DFT results

Compound  Space group  Case  expt.  Theory  Result
KSr2SbS4  Cm  -  -  HSE  calculated minimum direct energy gap 2.17 eV
PbCO3  R-3c  -  PbCO3 (Pnma): band gap = 4.4 eV  HSE  calculated minimum direct energy gap 5.03 eV
CdInGaS4 (cadmium indium gallium sulfide)  R3m  -  -  HSE06+D3  total magnetic moment per atom 0.00 μB per atom
Tl6SnI10  P-31m  -  -  HSE06 under pressure (with r2SCAN+rVV10's cells and pressures)  dE_g/d ln V of the lowest direct gap (HSE06) 4.59 eV
ThHg2 intermetallic  P63/mmc  -  -  PBEsol with the coupling to phonons  Sommerfeld constant γ 4.27 mJ/(mol K²)
Cd(H2PO2)2  C2/c  -  volume = 12.05 Å³/atom (293 K, diffraction)  r2SCAN+rVV10  V/N 11.7 Å³/atom
Li2FeSiO4  Pc  -  -  r2SCAN+U  calculated Eg 2.89 eV
Li3Be2I7 (lithium beryllium iodide)  C2/m  -  -  r2SCAN+rVV10  enthalpy of formation -0.97 eV/atom
CsCoSnO4  Pmmn  -  -  r2SCAN+rVV10  incompressibility 85 GPa
Mn5Ni4Be2Sb (manganese nickel beryllium antimonide)  P4/mmm  -  -  r2SCAN+rVV10  enthalpy of formation -0.24 eV/atom
ordered AlP0.5As0.5(11-20) surface  R3m  film 17.8 angstroms in thickness  -  revPBE  conduction band minimum below the vacuum level 4.37 eV
ScTe4 (scandium telluride)  P4/mcc  -  -  PBEsol with the coupling to phonons  Sommerfeld constant γ 5.68 mJ/(mol K²)